orthorhombic samarium aluminate was studied in HSE06, where its effective isotropic shear modulus μ equals 124 GPa, its E_iso equals 307 GPa, its effective isotropic Poisson ratio equals 0.242, its elastic constant C11 equals 302 GPa, its elastic constant C12 equals 113 GPa and its elastic constant C13 equals 115 GPa. When it is measured, the shear modulus is 123 GPa (perovskite, isotropic aggregate value).

Within rev-vdW-DF2, inverse spinel nickel ferrite (space group Imma, No. 74) is found to have an effective isotropic shear modulus μ of 60.4 GPa, an E_iso of 163 GPa and an effective isotropic Poisson ratio of 0.349. Experimentally, NiFe2O4 (Fd-3m) has a shear modulus of 73.4 GPa (polycrystal, 298 K), a Young's modulus of 180 GPa and a Poisson's ratio of 0.327 (polycrystal, 298 K).

Within MS2, aluminum antimonide (space group F-43m, No. 216) is found to have an effective isotropic shear modulus μ of 32.1 GPa, an E_iso of 80.6 GPa, an effective isotropic Poisson ratio of 0.257, an elastic constant C11 of 85.4 GPa, an elastic constant C12 of 40.4 GPa and an elastic constant C13 of 40.4 GPa. In the lab, it shows a shear modulus of 33 GPa (polycrystal, 298 K), a Young's modulus of 83 GPa (polycrystal, 298 K), a Poisson's ratio of 0.268 (isotropic average of measured elastic constants), a C11 of 87.69 GPa (zinc blende, 300 K) and a C12 of 44.27 GPa (single crystal, 300 K).

Within revPBE, pyrochlore-type lanthanum zirconate is found to have an effective isotropic shear modulus μ of 79.9 GPa, an E_iso of 203 GPa, an effective isotropic Poisson ratio of 0.272, an elastic constant C11 of 254 GPa, an elastic constant C12 of 96.4 GPa and an elastic constant C13 of 96.4 GPa. As measured, it has a shear modulus of 94.2 GPa (pyrochlore, ceramic, 298 K, fully dense value, ultrasonic pulse-echo), a Young's modulus of 236.2 GPa (polycrystal, 95.5% dense, pulse-echo) and a Poisson's ratio of 0.28.

Within OFR2, CeCu2Si2 (space group I4/mmm, No. 139) is found to have an effective isotropic shear modulus μ of 75.1 GPa, an E_iso of 188 GPa, an effective isotropic Poisson ratio of 0.249, an elastic constant C11 of 224 GPa, an elastic constant C12 of 55.7 GPa and an elastic constant C13 of 89.9 GPa.

Within PBE, LiCrGe2O6 pyroxene is found to have an effective isotropic shear modulus μ of 55.2 GPa, an E_iso of 139 GPa, an effective isotropic Poisson ratio of 0.259, an elastic constant C11 of 182 GPa, an elastic constant C12 of 77.5 GPa and an elastic constant C13 of 62.8 GPa.

potassium magnesium carbonate (space group R-3m, No. 166) was studied in BLYP, where its effective isotropic shear modulus μ equals 25.8 GPa, its E_iso equals 65.2 GPa, its effective isotropic Poisson ratio equals 0.263, its elastic constant C11 equals 139 GPa, its elastic constant C12 equals 47.2 GPa and its elastic constant C13 equals 17.4 GPa.

Within optB86b-vdW, Fe2P (space group P-62m) is found to have an effective isotropic shear modulus μ of 89.0 GPa, an E_iso of 236 GPa, an effective isotropic Poisson ratio of 0.324, an elastic constant C11 of 332 GPa, an elastic constant C12 of 139 GPa and an elastic constant C13 of 190 GPa.

Within RPBE, huntite-type gadolinium iron borate is found to have an effective isotropic shear modulus μ of 48.4 GPa, an E_iso of 130 GPa, an effective isotropic Poisson ratio of 0.347, an elastic constant C11 of 267 GPa, an elastic constant C12 of 151 GPa and an elastic constant C13 of 81.5 GPa.

Within HSE06, beryllium (space group P6_3/mmc, No. 194) is found to have an effective isotropic shear modulus μ of 168 GPa, an E_iso of 348 GPa, an effective isotropic Poisson ratio of 0.0361, an elastic constant C11 of 322 GPa, an elastic constant C12 of 25.2 GPa and an elastic constant C13 of 8.4 GPa. When Be (P63/mmc) is measured, the shear modulus is 140 GPa (polycrystal, extruded structural-grade beryllium), the Young's modulus is 290 GPa (293 K), the Poisson's ratio is 0.08 (I-70-A optical grade), the C11 is 292.3 GPa (hcp, single crystal, 298 K), the C12 is 26.7 GPa (single crystal, 298 K, adiabatic) and the C13 is 14 GPa (single crystal, 300 K).

GaV4S8 (space group F-43m) was studied in RPBE, where its effective isotropic shear modulus μ equals 42.0 GPa, its E_iso equals 104 GPa, its effective isotropic Poisson ratio equals 0.234, its elastic constant C11 equals 110 GPa, its elastic constant C12 equals 42.6 GPa and its elastic constant C13 equals 42.6 GPa.

zinc-blende ZnSe (space group F-43m) was studied in rev-vdW-DF2, where its effective isotropic shear modulus μ equals 27.1 GPa, its E_iso equals 70.7 GPa, its effective isotropic Poisson ratio equals 0.303, its elastic constant C11 equals 81.9 GPa, its elastic constant C12 equals 48.5 GPa and its elastic constant C13 equals 48.5 GPa. Experimentally, it has a shear modulus of 29 GPa (polycrystal, 298 K), a Young's modulus of 67 GPa (polycrystal, standard CVD), a Poisson's ratio of 0.28 (sphalerite, CVD material), a C11 of 80.96 GPa (cubic, single crystal, 298 K) and a C12 of 48.81 GPa (cubic, single crystal, 298 K).